Computed values

With r2SCAN, we obtain for Ba3GeMgN4 (Pnna) a V/N of 18.5 A^3/atom. Calculations on anatase titania (I41/amd) with r2SCAN yield a V/N of 11.4 A^3/atom. In experiments on it, the volume is 11.36 Å³/atom (diffraction). Calculations on AsP3 (Pm) with r2SCAN+rVV10 yield a V/N of 21.1 A^3/atom. Calculations on LuN2OTa (Ima2) with r2SCAN yield a V/N of 12.1 A^3/atom. Calculations on NiBe3Cd4Sn8P16 (I-4) with r2SCAN yield a V/N of 22.6 A^3/atom. Calculations on zirconium carbosulfide MAX phase (P63/mmc) with PBEsol yield a V/N of 15.0 A^3/atom. Experimentally, it has a volume of 15.12 Å³/atom (diffraction). Calculations on SeSiZr3 (Cmcm) (+2.4% biaxial strain in the (001) plane) with MACE-MPA-0 (machine-learned potential) yield a V/N of 21.0 A^3/atom. With BLYP, we obtain for Th3P4-type La3S4 a V/N of 25.5 A^3/atom. Experiment gives La3S4 (I-43d) a volume of 23.76 Å³/atom (diffraction). With r2SCAN, we obtain for potassium pentaselenide (C2/m) a V/N of 29.2 A^3/atom. With PET-OMAD-S (machine-learned potential), we obtain for Al6NbTi (Cmme) (at 8 GPa) a V/N of 14.7 A^3/atom. With PET-OMAD-S+D3(BJ) (machine-learned potential), we obtain for ordered MoSSe0.5Te0.5 (Cm) (-1% biaxial strain in the (100) plane) a V/N of 18.0 A^3/atom. Calculations on Bi2Ca3Ge3O12 (Ia-3d) with r2SCANh yield a V/N of 13.6 A^3/atom. Calculations on AgPuRbSTe2 (P21/m) with r2SCAN+rVV10 yield a V/N of 31.3 A^3/atom. With MS0, we obtain for InZnZr (P63/mmc) a V/N of 19.3 A^3/atom. With r2SCAN+rVV10, we obtain for Ge2InSbSe5 (R3m) a V/N of 25.1 A^3/atom. Calculations on CsV2Se2 (I4/mmm) with r2SCAN+rVV10 yield a V/N of 23.2 A^3/atom. With r2SCAN, we obtain for BiHI3KO10 (P-1) a V/N of 15.6 A^3/atom. As measured, it has a volume of 15.04 Å³/atom (293 K, diffraction). With r2SCAN, we obtain for YRh5 (P6/mmm) a V/N of 16.6 A^3/atom. In the lab, it shows a volume of 16.38 Å³/atom (diffraction). Calculations on H2KO3PS (Cm) (+2% biaxial strain in the (001) plane) with PET-OMat-S (machine-learned potential) yield a V/N of 15.5 A^3/atom. In experiments on unstrained H2KO3PS (Cm), the volume is 14.40 Å³/atom (293 K, diffraction). Calculations on RbLaAu2Br6 (R3) with r2SCAN yield a V/N of 33.0 A^3/atom. With SevenNet-l3i5 (machine-learned potential), we obtain for Sr2YLuAg2Se6 (Cm) a V/N of 26.3 A^3/atom. With optB88-vdW, we obtain for Ba2H2Se (P-3m1) a V/N of 27.3 A^3/atom. With r2SCAN+rVV10, we obtain for RbTcCl6 (R-3m) a V/N of 26.1 A^3/atom. With LDA, we obtain for In4NP3 (P3m1) a V/N of 22.2 A^3/atom.